* orthorhombic Cu3GaS6 [Cmmm]: LDA electronic DOS in a window of about ±0.2 eV centered on the Fermi energy 0.584 states/eV per atom
* orthorhombic Sr2YIn3 [Cmmm]: r2SCAN reflectivity at 450 nm 61 %, reflectivity at 550 nm 63 %, reflectivity at 633 nm 61 %, reflectivity at 650 nm 60 %
* rhombohedral Ti3Mo2 [R-3m], (0001)-oriented surface, 13.7 Å thick film: WC WF 3.2 eV
* orthorhombic CoPS [Pmn21]: LDA (remark: doubtful: it includes the strain energy of another functional's geometry) heat of formation -0.8 eV atom⁻¹
* orthorhombic BaCu5Ga7 [Imm2]: r2SCAN resistivity × MFP, worst axis 17.4 ×10⁻¹⁶ Ω m²
* orthorhombic Sr3Te2Se [Immm]: r²SCAN+rVV10 electron effective mass for density of states calculations 0.86 m_e, electron effective density of states (Nc) at 300 K 2e+19 cm^-3, energy difference between the first and second conduction bands 0.48 eV, m_h* 0.56 m_e, hole DOS mass m_dh 0.61 m_e, valence-band effective DOS at 300 K 1.2e+19 cm^-3
* tetragonal Ca3Al2O6 [I4/mmm], Li atom occupying a Ca lattice site, 4e (0, 0, 0.18): DD-RSH-CAM (remark: further charges may be stable) (0/-1) charge transition level above the VBM 1.11 eV, (0/-1) charge transition level below the CBM 4.77 eV
* ErPtSi [Pnma]: r2SCAN ⟨q_Bader⟩(Er) 1.69 e, ⟨q_Bader⟩(Pt) -1.79 e, ⟨q_Bader⟩(Si) 0.09 e
* rhombohedral Y4Rh2Pt [R-3m]: r2SCAN elastic shear modulus 36.9 GPa, elastic modulus (E) 97.7 GPa, Poisson coefficient 0.32, crystallographic density D_x 7.86 g/cc, modulus of hydrostatic compression 92.5 GPa, universal anisotropy 1.2
* monoclinic C8H5NO8U [C2/c]: r²SCAN+rVV10 single-crystal elastic constant C11 41.3 GPa, single-crystal elastic constant C12 19.1 GPa, single-crystal elastic constant C13 27.5 GPa, single-crystal elastic constant C22 133 GPa, single-crystal elastic constant C23 20.1 GPa, single-crystal elastic constant C33 46.3 GPa
* orthorhombic Hf(CN2)2 [Pbcn], electrons as charge carriers: r²SCAN + SOC thermopower at 600 K for a doping level of 1e+18 cm⁻³ -676 uV/K, thermopower at 600 K for a doping level of 1e+19 cm⁻³ -479 uV/K, thermopower at 600 K for a doping level of 1e+20 cm⁻³ -290 uV/K, thermopower at 600 K for a doping level of 1e+21 cm⁻³ -139 uV/K
* orthorhombic La2Pt3In4 [Pnma]: r2SCAN electronic DOS at the Fermi energy 0.44 per eV per atom
* rhombohedral Rb3K3SrI8 [R-3m]: HSE06 computed lowest direct bandgap 5.06 eV, computed band-gap energy (incl. SOC) 4.71 eV, computed E_g^dir (with SOC) 4.71 eV
* Ta2O5 [Cmmm], +0.8% biaxial strain in the (010) plane: r2SCAN (remark: doubtful: two programs disagree under PBEsol) lowest optical phonon frequency at Γ (imaginary shown as negative) -124.8 cm^-1
* orthorhombic Rb2Mg5As4 [Cmcm], interstitial H: r²SCAN+rVV10 with HSE06 band edges (+1/-1) charge transition level above the VBM 1.13 eV, (+1/-1) charge transition level below the CBM 0.98 eV
* orthorhombic Ba2CuS3 [Immm]: r²SCAN+rVV10 mean Bader atomic volume of barium 26.6 Å3, mean Bader atomic volume of copper 16.6 Å3, mean Bader atomic volume of sulfur 29.7 Å3
* ZnO: r2SCAN n (E ⊥ c) 2.086, refractive index for light polarized along the c axis 2.101; vs observed: refractive index = 2.008 (zincite, at 589 nm, in the basal plane), refractive index = 2.029 (zincite, at 589 nm, along c)
* trigonal CoAs2O6 [P-31m]: r²SCAN+U highest phonon frequency ω_max 781 cm^-1, highest zone-center longitudinal optical phonon frequency 759 cm^-1, phonon band centre 444 cm^-1, T_D derived from the average phonon frequency 851 K, width of the largest phonon bandgap 0 cm^-1, zero-point vibrational energy 82.5 meV atom⁻¹
* tetragonal Y2MgIn2 [P4/mbm]: r2SCAN minimum In–In interatomic distance 2.90 Å, NN Mg–In separation 2.99 Å, NN Y–In separation 3.14 Å
* Magnéli phase Ti6O11 [P-1]: r²SCAN+U B_0 192 GPa
* monoclinic CaMg11Pd [C2/m], Cd atom occupying a Mg lattice site (next to 10 Mg), 9.09% Cd doping: SOGGA electronic DOS in a window of about ±0.4 eV centered on the Fermi energy 0.457 states/eV per atom
* orthorhombic Sr2AlSnS5 [Cmc21]: r2SCAN V/N 24 Å3/atom
* monoclinic NaC6O2Br4 [P21/c], evaluated at temperature T = 300 K: r²SCAN+rVV10 50% quantile of the κ_L-weighted phonon frequency distribution 43 cm^-1, 90% quantile of the κ_L-weighted phonon frequency distribution 117 cm^-1
* tetragonal ordered ZnGe0.5Si0.5As2 [I-42m], electrons as charge carriers: HSE06 + SOC thermopower at 300 K for a doping level of 1e+18 cm⁻³ -326 uV/K, thermopower at 300 K for a doping level of 1e+19 cm⁻³ -148 uV/K, thermopower at 300 K for a doping level of 1e+20 cm⁻³ -47 uV/K
* Heusler NbCo2Al [Fm-3m]: r²SCAN+rVV10 computed band gap 0.0 eV
* LaNiAl6 [P4/mmm]: r2SCAN electron occupation of the 3p subshell per aluminum atom 2.2, normalized first moment of the occupied Al 3p projected density of states about E_F -3.39 eV
* trigonal KNaTeO3·3H2O [P31c]: r2SCAN electron Fröhlich parameter α_e 4.62, binding energy of the electron polaron 233 meV, polaronic electron mass 4.7 m_e, Fröhlich coupling constant α for holes 9.27, average LO phonon energy 47 meV
* orthorhombic Ti3Nb2Rh [Cmmm]: r2SCAN imaginary part of the interband dielectric function at 0.5 eV 129, imaginary part of the interband dielectric function at 0.75 eV 64, imaginary part of the interband dielectric function at 1 eV 49, imaginary part of the interband dielectric function at 1.25 eV 41, imaginary part of the interband dielectric function at 1.5 eV 29, imaginary part of the interband dielectric function at 2 eV 27
* beta-WP2, +2% isotropic strain within the (001) plane: r2SCAN (remark: without LO-TO splitting) top zone-centre optical mode 532 cm^-1; vs observed: unstrained WP2 (Cmc21): highest zone-centre phonon = 550 cm⁻¹ (single crystal, Raman scattering)
* rhombohedral BiCrF6 [R-3]: r²SCAN+U absolute local spin moment on Cr including SOC 2.41 μ_B, total spin moment M_spin with spin–orbit coupling (SOC) 3.00 μB per formula unit
* tetragonal MgZr3 [I4/mmm], +0.75% isotropic strain within the (001) plane: r2SCAN lowest optical phonon frequency at Γ (imaginary shown as negative) 107.5 cm^-1
* orthorhombic RbLiCuF6 [Imma]: r2SCAN mean Bader atomic volume of rubidium 27.9 Å3, mean Bader atomic volume of lithium 2.8 Å3, mean Bader atomic volume of copper 6.5 Å3, mean Bader atomic volume of fluorine 14.3 Å3